First-principles data

| Crystal | Symmetry | System | Method | Remark | Result | lab value |
|---|---|---|---|---|---|---|
| Ba6Rh2Te | P-31m | - | r2SCAN | - | theoretical electronic band gap 0.00 eV | - |
| CdBr2 on Mo0.5W0.5S2 | - | - | r2SCAN+rVV10 with HSE06 band edges | this method failed a lab check: barrier for holes | valence-band offset (Mo0.5W0.5S2 minus CdBr2) 1.84 eV | - |
| CaTl2PbBr6 | R3 | - | PBEsol | - | orientationally averaged electronic relative permittivity ε_r,∞ 4.223; direction-averaged n(0) 2.055; birefringence n_∥ − n_⊥ relative to the optic axis -0.047 | - |
| Nb2Ru | I4/mmm | (001) surface, 9.6 Å film | r2SCAN | - | work function 4.05 eV | - |
| tetragonal MgSiAs2(001)/monoclinic Ga2O3(100) interface | - | - | r2SCAN+rVV10 | - | work of interfacial separation 0.75 J m⁻²; minimum distance across the interface d_min 2.03 angstrom; interfacial dipole 0.46 eV | - |
| Ti2V2Ru | R-3m | - | PBEsol | - | softest optical mode frequency at q = 0 (negative if unstable) 184.3 cm^-1 | - |
| NbFeAs4 | Cm | - | r2SCAN | - | density 7.15 g cm⁻³; E_compound − E_competing phases 144 meV per atom; cohesive energy (E_coh) 3.98 eV/atom; N(E_F) 0.36 per eV per atom | - |
| cubic PtBi2 | - | valence-band holes | HSE06 + spin-orbit coupling | - | Seebeck coefficient at 900 K and a carrier concentration of 1e+18 cm⁻³ 9 μV/K; Seebeck coefficient at 900 K and a carrier concentration of 1e+19 cm⁻³ 10 μV/K; Seebeck coefficient at 900 K and a carrier concentration of 1e+20 cm⁻³ 13 μV/K; Seebeck coefficient at 900 K and a carrier concentration of 1e+21 cm⁻³ 30 μV/K | - |
| P4N4Br8 | P42/n | - | r2SCAN+rVV10 | - | in-plane (ab) electron effective mass 1.2 m₀; conduction-band effective mass along c 1.3 m₀ | - |
| Rb6ZnFeO5 | Cm | - | HSE06 | - | theoretical minimum direct band gap 2.32 eV | - |
| half-Heusler NbRuSb | F-43m | - | r2SCAN | without LO-TO splitting | highest Γ-point phonon frequency 229 cm^-1 | - |
| PrNi4Cd | F-43m | (100) surface plane, terminated by Cd over 2 Ni | r2SCAN | - | work function 4.23 eV | - |
| LiCu4B10C10N10I5 | P1 | - | r2SCAN+rVV10 | - | atomic volume 14.0 Å³ per atom | - |
| SrSn(PO4)2 | C2/c | at 600 K | r2SCAN | - | κ_ph ∥ a 1.3 W/(m K); lattice thermal conductivity along the b axis 2.2 W/(m K); κ_lat (c axis) 1.6 W/(m K) | - |
| Sc5Ru4Pb | P4/mmm | - | r2SCAN | - | bandgap calculated with spin–orbit coupling (SOC) 0.00 eV | - |
| Ca2GeSiN4 | I-4 | Ho on Ca's site, site 2a at 0 0 0 | r2SCAN with HSE06 band edges | further charges may be stable; 4f levels left out | trap level E_t − E_v (1+/1−) 3.74 eV; trap depth E_c − E_t (1+/1−) 1.27 eV; trap level E_t − E_v (1−/3−) 4.28 eV; trap depth E_c − E_t (1−/3−) 0.72 eV | - |
| Rb2TlPaTe4 | P2/m | - | r2SCAN+rVV10 | - | E_f -1.02 eV/atom | - |
| Zr3CoGa3 | C2/m | - | r2SCAN | - | shear modulus G 72.4 GPa; Young's modulus 181 GPa; lateral contraction ratio ν 0.25; density 7.18 g cm⁻³; bulk modulus under hydrostatic loading 122 GPa; universal elastic anisotropy (A_U) 0.40 | - |
| wurtzite-kesterite Cu2ZnSiS4 | - | - | SevenNet-l3i5 (machine-learned potential) | - | atomic volume 18.4 Å³ per atom | Cu2ZnSiS4 (Pmn21): volume = 18.26 Å³/atom (296 K, diffraction) |
| Ag5O2(PO4)2 | P-1 | - | r2SCAN | - | elastic stiffness C11 77.8 GPa; elastic stiffness C12 64.5 GPa; elastic stiffness C13 56.0 GPa; elastic stiffness C22 130 GPa; elastic stiffness C23 63.2 GPa; elastic stiffness C33 116 GPa | - |
| MnTaTe4 | P-3m1 | - | r2SCAN + spin-orbit coupling | - | orbital moment per Mn atom (M ∥ c) 0.059 Bohr magnetons; m_orb(Mn) for M ∥ a 0.057 Bohr magnetons | - |
| KCsO | P4/nmm | - | r2SCAN | - | theoretical minimum vertical band gap 1.765 eV | - |
| Ca2Zn5Sn | Cmcm | - | r2SCAN | - | ε_2^inter(3 eV) 12; ε_2^inter(5 eV) 5.2 | - |
| SbClF8 | P-1 | - | r2SCAN+rVV10 | - | hole mass m_h at 12 degrees from [10−1] 16 m₀; hole mass m_h at 24 degrees from [1−10] 39 m₀ | - |
| cristobalite-type GeO2 | P41212 | aluminum dopant on a germanium site | r2SCAN with HSE06 band edges | further charges may be stable | emission FWHM at 300 K for electron capture in charge state 0 0.72 eV | - |
| BaAgCu2F8 | I-4 | - | r2SCAN+U | - | transport spin polarization 100 % | - |
| Ba3LaScS6 | R-3c | - | HSE06 | - | electronic contribution to the dielectric constant 5.17; index of refraction 2.27; Δn 0.122; reflectance R (hν < E_g) 0.151; electronic contribution to the polarizability 41.6 Å³ per formula unit | - |
| BaLa2ZnS5 | I4/mcm | zinc vacancy | r2SCAN with HSE06 band edges | - | 0–0 transition energy for electron capture starting from charge state +2 1.50 eV; classical CC-diagram barrier to nonradiative electron trapping by a defect of charge +2 0.00 eV | - |
| AlBAs2 | P-4m2 | - | PBEsol | - | atomic volume 18.0 Å³ per atom | - |
| Pnma YScO3(001) on Fm-3m Mg2Sn(110) | - | - | r2SCAN+rVV10 with HSE06 band edges | - | valence-band offset (YScO3 minus Mg2Sn) -4.40 eV; conduction-band offset (YScO3 minus Mg2Sn) 1.86 eV | - |
| LaZrPt | P4/nmm | - | r2SCAN | - | ε_2^inter(3 eV) 9.2; ε_2^inter(5 eV) 9.7 | - |
| a-H5N16Si79 (ρ = 2.418 g/cm³) | - | - | r2SCAN+rVV10 | a learned potential made the glass | glass-limit thermal conductivity at 300 K from Cahill's formula 1.1 W/(m K); Cahill-Pohl lower limit to the thermal conductivity at high T 1.4 W/(m K); longitudinal acoustic velocity 7.88 km s⁻¹; transverse speed of sound 4.52 km s⁻¹ | - |